Compound, Symmetry, Functional, Remark, Incompressibility [GPa], experimental value
barium gold silicide (Ba2AuSi3), Fmmm, DFT-r2SCAN, -, 63, -
TiNbB4, P6/mmm, DFT-r2SCAN, -, 278, -
sodium scandium chromium oxide (Na2ScCrO4), P2/m, MACE-MPA-0 (machine-learned potential), -, 114, -
1T-SnS2, -, DFT (LDA), -, 38, "bulk modulus 29 GPa (berndtite, single crystal, linear P-V fit to 5 GPa, static compression)"
Hf2CoIn, C2/m, DFT-r2SCAN, -, 113, -
Sr2Au4Ge3Si, P-4m2, DFT-r2SCAN, -, 82, -
S2Cl2, Fdd2, r2SCAN+rVV10, -, 10, -
terbium platinum aluminum silicide (Tb2PtAl6Si4), R-3m, DFT-r2SCAN, -, 93, -
scandium niobium germanide (ScNbGe), I4/mmm, DFT-r2SCAN, -, 119, -
Nb5Ge2As, I4/mcm, DFT-r2SCAN, -, 194, -
Zr9CoPd9Pb8Bi, P31m, DFT-r2SCAN, -, 118, -
Be2CdZn2Te5, I-4m2, HSEsol, -, 55, -
LaSeO3Cl, P21/m, DFT-PBEsol, -, 38, -
Sc6SiAs2Se3, C2/m, DFT-r2SCAN, -, 86, -
Sr-Ca-Li-Sn compound SrCaLi2Sn2, P-3m1, DFT-PBEsol, -, 33, -
zirconium titanium silicide (Zr2Ti3Si4), P21/c, MACE-MPA-0 (machine-learned potential), -, 155, -
MnTa2Si4N9, P3m1, DFT-r2SCAN, -, 105, -
V-Pd-Pt compound V3Pd2Pt3, Immm, DFT-r2SCAN, -, 198, -
Ta-W-Mo compound Ta4W2Mo3, P-3m1, DFT-r2SCAN, -, 251, -
InGaAl2Sb4, Amm2, PET-OMat-S (machine-learned potential), -, 44, -
strontium zinc oxide (SrZn2O3), Immm, rigid-ion Morse (force field), -, 125, -
titanium tin nitride (Ti6Sn2N), P-3m1, DFT-r2SCAN, -, 131, -
Sr-Ag-Zn compound Sr2Ag6Zn, P-3m1, DFT-r2SCAN, -, 59, -
Au-Cu compound Au4Cu3, I4/mmm, PET-MAD-S 1.6 (machine-learned potential), doubtful: it relaxed to a cell whose proportions differ from the given one's by over 8%, 125, -
hafnium chromium boride (Hf2CrB2), P4/mbm, DFT-r2SCAN, -, 192, -
Sc-Pt-Au compound Sc3Pt2Au, P4/mmm, DFT-r2SCAN, -, 138, -
CaAl6(SO4)4(OH)12, R-3m, r2SCAN+rVV10, -, 72, -
cubic GaV4S8, -, DFT-r2SCAN, -, 81, "bulk modulus 116.3 GPa (single crystal, 295 K, single-crystal synchrotron X-ray diffraction in a diamond anvil cell)"
Nb-In compound Nb2In, I4/mmm, DFT-r2SCAN, -, 142, -
Cs2PoI6, Fm-3m, r2SCAN+rVV10, -, 14, -
Ca-La-Y-Bi compound CaLaY2Bi4, P2/m, r2SCAN+rVV10, -, 51, -
yttrium manganese gallium carbide (YMn2GaC), Cmcm, DFT-r2SCAN, -, 94, -